Computed values

| Crystal | Symmetry | Theory | Remark | Result | experiment |
|---|---|---|---|---|---|
| monoclinic H2 Mg1 O4 V1 | P2$_1$/c | r2SCAN+D3 | - | largest atomic moment 0.83 μB; magnetisation 0.18 T; lead of parallel spins over the best other order 0.0 meV per magnetic atom | - |
| monoclinic Cl10 Cr1 Ni4 | C2/m | r2SCAN+U+rVV10 | - | largest atomic moment 3.41 μB; magnetisation 0.15 T; lead of parallel spins over the best other order -19 meV per magnetic atom | - |
| trigonal O6 Ru2 Sr1 | P$\bar{3}$1m | r2SCAN | - | largest atomic moment 1.41 μB; magnetisation 0.00 T; lead of parallel spins over the best other order -207 meV per magnetic atom | ordered moment 1.4 μB (for Ru, roughly) |
| tetragonal Ga1 Pt2 Ti1 | I4/mmm | r2SCAN | - | largest atomic moment 0.47 μB; magnetisation 0.17 T; size of the spin polarisation at Fermi level 29 %; lead of parallel spins over the best other order 13 meV per magnetic atom | - |
| tetragonal Co5 N1 | I4/m | r2SCAN | - | largest atomic moment 1.77 μB; magnetisation 1.61 T; size of the spin polarisation at Fermi level 36 %; lead of parallel spins over the best other order 75 meV per magnetic atom | - |
| tetragonal Bi1 Ti1 Zr1 | I4/mmm | r2SCAN | - | largest atomic moment 0.85 μB; magnetisation 0.00 T; size of the spin polarisation at Fermi level 0.0 %; lead of parallel spins over the best other order -16.8 meV per magnetic atom | - |
| hexagonal I1 Ru2 Y2 | P6$_3$/mmc | r2SCAN+rVV10 | the magnetic order is undecided | largest atomic moment 0.61 μB; magnetisation 0.11 T; size of the spin polarisation at Fermi level 13 %; lead of parallel spins over the best other order 0.0 meV per magnetic atom | - |
| alpha-molybdenum(III) chloride | C2/m | HSE06+D3 | - | largest atomic moment 1.95 μB; magnetisation 0.00 T; lead of parallel spins over the best other order -246 meV per magnetic atom | - |